{"formula": "CaAu2", "sg": "P6/mmm", "xc": "PBEsol", "bulk modulus B [GPa]": 70}
{"formula": "scheelite-type BaWO4", "sg": "I41/a", "xc": "r2SCAN", "bulk modulus B [GPa]": 63, "experimental value": "bulk modulus 52 GPa (scheelite, 300 K, powder x-ray diffraction under pressure)"}
{"formula": "La2MgGa6", "sg": "P-3m1", "xc": "r2SCAN", "bulk modulus B [GPa]": 68}
{"formula": "Ce2WC2", "sg": "P42/mnm", "xc": "r2SCAN", "bulk modulus B [GPa]": 123}
{"formula": "MgTi3O6", "sg": "R-3", "xc": "r2SCAN", "bulk modulus B [GPa]": 195}
{"formula": "Cu4Rh", "sg": "I4/m", "xc": "SevenNet-l3i5 (machine-learned potential)", "bulk modulus B [GPa]": 169}
{"formula": "La2CuAuZn4Sn2", "sg": "Amm2", "xc": "PET-OMAD-S (machine-learned potential)", "bulk modulus B [GPa]": 78}
{"formula": "Y2PtZn", "sg": "P4/mmm", "xc": "SevenNet-l3i5 (machine-learned potential)", "bulk modulus B [GPa]": 83}
{"formula": "half-Heusler HfCoSb", "xc": "HSEsol", "bulk modulus B [GPa]": 168}
{"formula": "Ca2FeGaO6", "sg": "P21/c", "xc": "r2SCAN+U", "bulk modulus B [GPa]": 170}
{"formula": "LiGdCl4", "sg": "I41/a", "xc": "r2SCAN+rVV10", "bulk modulus B [GPa]": 45}
{"formula": "Pt2S3Te", "sg": "P3m1", "xc": "rVV10", "bulk modulus B [GPa]": 52}